layered hexagonal MgMoN2, (0001) in-plane biaxial strain of +2%
functional: PET-MAD-S 1.6 (machine-learned potential)
volume: 10 Å³/atom
lab value: unstrained MgMoN2 (P63/mmc): volume = 9.68 Å³/atom (298 K, diffraction)

NiAl5 [P4/mmm]
functional: GGA-PBEsol
volume: 15 Å³/atom

B2 MgPd
functional: PET-OMAD-S (machine-learned potential)
volume: 16 Å³/atom
lab value: volume = 15.78 Å³/atom (diffraction)

rock salt LaBi
functional: r²SCAN+rVV10
volume: 36 Å³/atom

Sr2MgBi2 [Cmc21]
functional: GGA-PBE
volume: 36 Å³/atom

tetragonal HfO2
functional: MACE-MPA-0 (machine-learned potential)
volume: 11 Å³/atom
lab value: HfO2 (P21/c): volume = 11.53 Å³/atom (diffraction)

LiFeSe2 [I-42d]
functional: r²SCAN
volume: 23 Å³/atom

rock salt LaTe [Fm-3m], (111) in-plane biaxial strain of -3%
functional: r²SCAN
volume: 34 Å³/atom
lab value: unstrained LaTe (Fm-3m): volume = 33.32 Å³/atom (diffraction)

MnRhIr2O5F3 [Pmn21]
functional: r²SCAN+U
volume: 11 Å³/atom

MgMn7O8 [P-42m]
functional: r²SCAN+U
volume: 13 Å³/atom

fluorite-type PtSn2 [Fm-3m], +1.5% uniaxial deformation along [111]
functional: MACE-MPA-0 (machine-learned potential)
volume: 24 Å³/atom
lab value: unstrained PtSn2 (Fm-3m): volume = 22.25 Å³/atom (diffraction)

Pt2Pd4GeSi2 [Amm2]
functional: SevenNet-l3i5 (machine-learned potential)
volume: 15 Å³/atom

LaCuBi2 [I4/mmm]
functional: r²SCAN+rVV10
volume: 26 Å³/atom

Ba3ZnAl2Si3 [P-62m]
functional: r²SCAN
volume: 28 Å³/atom

ScZn3P3 [P63/mmc]
functional: HSE
volume: 19 Å³/atom

NiAs-type RhBi [P63/mmc]
functional: GGA-PBE
volume: 22 Å³/atom
lab value: volume = 20.55 Å³/atom (diffraction)

Tl2CdCl4 [I4/mmm]
functional: PET-OMat-S (machine-learned potential)
volume: 32 Å³/atom

BeP2O6 [I-42m]
functional: r²SCAN+rVV10
volume: 15 Å³/atom
lab value: BeP2O6 (P21/c): volume = 11.51 Å³/atom (diffraction)

LiThCuP2 [P-3m1]
functional: r²SCAN
volume: 19 Å³/atom

marcasite FeS2
functional: PET-OMAD-S (machine-learned potential)
volume: 13 Å³/atom
lab value: volume = 13.61 Å³/atom (diffraction)

Ca3IrO [Pm-3m]
functional: r²SCAN
volume: 20 Å³/atom

ZrPtGe [F-43m], -2% uniaxial deformation along [110]
functional: PW91
volume: 20 Å³/atom
lab value: unstrained ZrPtGe (Pnma): volume = 16.91 Å³/atom (295 K, diffraction)

Gd2CuAuGe2 [Cm]
functional: r²SCAN
volume: 21 Å³/atom

NaCl-type NaBr, -1% uniaxial deformation along [001]
functional: GGA-PBEsol
volume: 26 Å³/atom
lab value: unstrained NaBr (Fm-3m): volume = 26.65 Å³/atom (305 K, diffraction)